Computed values

| Formula | Symmetry | Case | Theory | Remark | Result | experiment |
|---|---|---|---|---|---|---|
| Zr2Co2Zn | P4/mbm | - | r2SCAN + SOC | - | magnetic anisotropy energy density -0.68 MJ/m³; magnetocrystalline anisotropy energy -0.17 meV per magnetic atom | - |
| W$_2$IrPt | P4/mmm | - | r2SCAN+rVV10+SOC | - | calculated energy band gap 0.00 eV | - |
| C$_{28}$H$_2$O$_2$N$_{28}$S$_{12}$ | P$\bar{1}$ | - | HSE06+D3 | - | average volume per atom 13.5 A^3/atom | - |
| RhPt$_4$In | C2/m | - | DFT (r2SCAN) | - | C$_{abs}$/V of a small sphere in water (400–700 nm) 14 μm²/μm³; C$_{abs}$/V of a small sphere in water (700–1350 nm) 3.0 μm²/μm³ | - |
| BaTiAs$_2$O$_8$ | P$\bar{3}$ | - | M11-L | doubtful | m$_e$* 2.89 m_e | - |
| Zn on GaSb(110) | - | - | r2SCAN with HSE06 band edges | this method failed a lab check: a barrier's change between two contacts on one III–V crystal; this method failed a lab check: a barrier's change between two nitrides or other such compounds on Si or Ge | Schottky barrier height for electrons 0.46 eV; Schottky barrier height for holes 0.07 eV | - |
| Cs11RbO3 | Pmn21 | - | r2SCAN+rVV10 | - | stiffness matrix element C$_{11}$ 4.4 GPa; stiffness matrix element C$_{12}$ 2.0 GPa; stiffness matrix element C$_{13}$ 1.3 GPa; stiffness matrix element C$_{22}$ 3.4 GPa; stiffness matrix element C$_{23}$ 2.0 GPa; stiffness matrix element C$_{33}$ 3.9 GPa | - |
| ordered NiGe$_{0.25}$Si$_{0.75}$ | P2$_1$/m | - | DFT (r2SCAN) | - | one-dimensional r.m.s. amplitude of vibration of nickel atoms at 0 K 0.040 Å; one-dimensional r.m.s. amplitude of vibration of germanium atoms at 0 K 0.038 Å; one-dimensional r.m.s. amplitude of vibration of silicon atoms at 0 K 0.047 Å | - |
| HfCoP | Pnma | - | DFT (r2SCAN) | - | bulk modulus 220 GPa | - |
| LiAgIn2Se4 | I-4 | - | MACE-MPA-0 (machine-learned potential) | - | bulk modulus 34 GPa | - |
| PbZrO$_3$ (lead zirconate) | Amm2 | -0.75% axial strain in the [001] direction | AK13 | - | m$_h$* (harmonic average over directions) 0.763 m_e | - |
| ZnGaTe$_2$I | Cm | - | hybrid DFT (HSE06) | - | calculated energy band gap 2.06 eV | - |
| NiPd$_2$Se$_6$ | C2/m | - | r2SCAN+rVV10 | - | nickel 3d density of states at the Fermi energy per eV per nickel atom 0.27; palladium 4d density of states at the Fermi energy per eV per palladium atom 0.18; selenium 4p density of states at the Fermi energy per eV per selenium atom 0.28 | - |
| Co$_2$S$_3$ (cobalt(III) sulfide) | P2$_1$/m | - | DFT (r2SCAN) | - | Co 3d PDOS per atom integrated over occupied states 7.7; cobalt 3d band centre (filled states only, valence band top at zero) -2.11 eV; S 3p PDOS per atom integrated over occupied states 4.5; sulfur 3p band centre (filled states only, valence band top at zero) -4.21 eV | - |
| Sc3FeC4 | Immm | - | DFT (r2SCAN) | - | largest on-site spin moment (sphere-integrated) 2.11 μ_B | - |
| 1L-HfNI/1L-SnS | - | - | r2SCAN+rVV10 with HSE06 band edges | - | conduction band lineup (HfNI measured from SnS) -0.962 eV | - |
| Li$_4$Sr$_3$Ge$_2$N$_6$ | C2/m | - | hybrid DFT (HSE06) | - | optical dielectric constant 4.77; refractive index (RI) 2.19; birefringence 0.098; reflectivity below the band gap 0.138; electronic polarizability volume 25.7 Å³ per formula unit | - |
| RuIrZn | I4mm | - | DFT (r2SCAN) | - | (ρλ)_max (worst transport axis) 14.8 ×10⁻¹⁶ Ω m² | - |
| YAlTeO$_6$ | P$\bar{3}$1c | V$_{O}$, at the defect's most favorable μ limit | r2SCAN with HSE06 band edges | further charges may be stable | defect formation energy at mid-gap 2.09 eV | - |
| AgCuAl$_2$S$_4$ | I$\bar{4}$2m | Sr$_{Ag}$ | r2SCAN with HSE06 band edges | - | transition level ε(+1/0) measured from the VBM 2.52 eV; transition level ε(+1/0) measured down from the CBM 0.06 eV | - |
| CaMg$_2$N$_2$ (calcium magnesium nitride) | P$\bar{3}$m1 | - | DFT (r2SCAN) | - | calculated lowest direct bandgap 2.77 eV | band gap 3.2 eV (trigonal P-3m1, powder, 300 K, diffuse reflectance) |
| Bi$_2$CoGaO$_6$ | Cm | - | r2SCAN+U | - | stiffness matrix element C$_{44}$ 13.1 GPa; stiffness matrix element C$_{55}$ 43.6 GPa; stiffness matrix element C$_{66}$ 99.8 GPa; stiffness matrix element C$_{15}$ -31.9 GPa; stiffness matrix element C$_{25}$ -13.2 GPa; stiffness matrix element C$_{35}$ -18.4 GPa | - |
| Sc$_3$Ir$_2$CuAl$_3$ | P$\bar{6}$2m | - | DFT (r2SCAN) | - | bandwidth of hyperbolic dispersion 0.00 eV; average interband dielectric loss factor ε″ over the 800–2500 nm band 36 | - |
| C$_{20}$H$_{14}$Br$_4$N$_6$O$_6$ | P$\bar{1}$ | - | r2SCAN+rVV10 | - | formation energy relative to the convex hull 332 meV/atom; cohesive energy per atom 4.95 eV/atom; density 2.22 g/cm3 | - |